compound, space group, system, method, remark, result, lab value
Hf4GaC2, Cmcm, -, r2SCAN, -, Hf-5d N(EF) per eV per Hf atom 0.59; Ga-4s N(EF) per eV per Ga atom 0.009; Ga-4p N(EF) per eV per Ga atom 0.18; C-2p N(EF) per eV per C atom 0.11, -
Rb4Co2S5, "P-1, #2", -, r2SCAN+rVV10, -, mean Bader effective charge QB of Rb 0.81 e; mean Bader effective charge QB of Co 0.90 e; mean Bader effective charge QB of S -1.01 e, -
zircon-type thorium germanate, -, hole carriers, HSE06 + SOC, -, "S (600 K, doping 1e+18 cm⁻³) 786 μV/K; S (600 K, doping 1e+19 cm⁻³) 588 μV/K; S (600 K, doping 1e+20 cm⁻³) 390 μV/K; S (600 K, doping 1e+21 cm⁻³) 194 μV/K", -
Im-3m Na(110) on Fd-3m MgAl2O4(110), -, -, r2SCAN+rVV10, this method failed a lab check: work of separation, work of separation W_sep 0.889 J m-2, -
tetragonal ZrO2(101)/YVO4(100) stack, -, -, r2SCAN+rVV10 with HSE06 band edges, -, valence band offset Ev(ZrO2) − Ev(YVO4) -0.0507 eV; conduction band offset Ec(ZrO2) − Ec(YVO4) 1.19 eV, -
TiNiAgAl, "F-43m, #216", -, HSE12, -, atomic volume 14.3 A^3/atom, -
Sn3Si7, "I-4m2, #119", uniaxial strain ε = +3% along [110], r2SCAN, -, lowest zone-center optical phonon frequency (negative if imaginary) 40.53 1/cm, -
PdTeSe, "P-3m1, #164", 4/4 SL, r2SCAN+D3(BJ), -, compression modulus 63 GPa, -
Sn2SiGe3, "Imm2, #44", -, SOGGA11, doubtful: it includes the strain energy of another functional's geometry, heat of formation 0.08 eV atom⁻¹, -
NbCo4Mo5, "P4/mmm, #123", -, PBEsol, -, maximum spin magnetic moment on a single atom 0.709 Bohr magnetons, -
Bi4Ta2O11, "P-1, #2", "Ta_Bi center, 2i site, fractional coordinates 0.25, 0.87, 0.02, growth regime where this defect forms most readily", r2SCAN with HSE06 band edges, further charges may be stable, "formation energy (charge +2, Fermi level at VBM) -3.26 eV; formation energy (charge 0, Fermi level at VBM) 3.04 eV", -
PbYCuSe2S, "Cmcm, #63", -, r2SCAN shifted to the HSE06 gap + SOC, -, refractive index along the a axis at 589 nm 3.87; real part of the refractive index for E ∥ b at 589 nm 3.69; real part of the refractive index for E ∥ c at 589 nm 3.65, -
ZrVGe, "P4/nmm, #129", -, r2SCAN, -, electron occupation of the 4p subshell per germanium atom 3.2; Ge 4p-band center vs. EF (occupied states) -3.03 eV, -
terbium tantalate, "P2/c, #13", -, r2SCAN, -, phonon free energy at 50 K 67 meV/atom; phonon free energy at 100 K 65 meV/atom; phonon free energy at 200 K 56 meV/atom; phonon free energy at 298 K 39 meV/atom; phonon free energy at 600 K -49 meV/atom; phonon free energy at 1000 K -221 meV/atom, -
ThTi2O6, C2/m, -, r2SCAN, -, modulus of rigidity (G) 69 GPa; modulus of elasticity 182 GPa, -
Ag2Ta2O7, "Fd-3m, #227", -, HSE06, -, calculated band gap 0.00 eV, -
Hf3MnCo2, "P4/mmm, #123", -, r2SCAN, -, bare plasma frequency ωpl 3.98 eV; square root of the mean-square Fermi velocity 4.33 ×10⁵ m/s; ρ0 × λ 14.8 ×10⁻¹⁶ Ω m²; smallest intraband plasma frequency 3.86 eV; Drude plasma energy (maximum over directions) 4.03 eV; resistivity–mean free path product along the best axis 14.7 ×10⁻¹⁶ Ω m², -
Ba2Zr7O16, "R-3, #148", "Mn_Zr center, 3a site at (0, 0, 0)", r2SCAN with HSE06 band edges, -, emission FWHM at 300 K for hole capture in charge state -1 0.71 eV, -
TlCu3O2, "P-3m1, #164", (0001) slab, r2SCAN+rVV10, -, surface ionization energy 4.29 eV, -
orthorhombic perovskite lanthanum gallate, -, -, r2SCAN, -, atomic volume 11.8 A^3/atom, volume 11.74 Å³/atom (diffraction)
BiCdO3, "R3, #146", -, r2SCAN, -, compression modulus 116 GPa, -
Nb5AlC2, "Immm, #71", -, r2SCAN, -, crystal density 7.31 g/cm3; energy above the convex hull of competing phases 199 meV/atom; cohesive energy (E_coh) 6.73 eV atom⁻¹; density of states at the Fermi energy 0.41 per eV per atom, -
Ba6Sr, "R-3m, #166", -, r2SCAN, -, atomic volume 64.6 A^3/atom, -
Li6NBr3, "P2_1/c, #14", -, r2SCAN, -, mean Bader effective charge QB of Li 0.89 e; mean Bader effective charge QB of N -2.48 e; mean Bader effective charge QB of Br -0.95 e, -
Co3Ga2Al, "P4/mmm, #123", "(110) slab, outermost layer Co3Ga2Al, subsurface Co3Ga2Al", r2SCAN, -, work function φ 4.89 eV, -
Rb2Sb4S7, "P-1, #2", -, r2SCAN+rVV10, -, heat of formation -0.66 eV atom⁻¹, -
ZnIn3Ga3Ge2, "P-62m, #189", -, r2SCAN, -, atomic volume 20.7 A^3/atom, -
Mg2ZnN2, "I4/mmm, #139", "(211) slab, outermost layer Mg, subsurface N, from the bulk band edges", HSE06, -, surface ionization energy 4.50 eV, -
Sr2Ga3Si2, "C2/m, #12", -, r2SCAN, -, Sr-4d N(EF) per eV per Sr atom 0.37; Ga-4s N(EF) per eV per Ga atom 0.061; Ga-4p N(EF) per eV per Ga atom 0.29; Si-3p N(EF) per eV per Si atom 0.22, -
MnHfO4, "P2/c, #13", calculated at 300 K, r2SCAN+U, -, frequency below which phonons contribute 50% of κL in 100 nm grains 114 1/cm; frequency below which phonons contribute 90% of κL in 100 nm grains 396 1/cm, -
Cs2BiOF5, "I4mm, #107", -, PBEsol, -, static dielectric constant 7.0, -
Zr3Ni5, "Cmcm, #63", -, r2SCAN, -, g(EF) 0.68 per eV per atom, -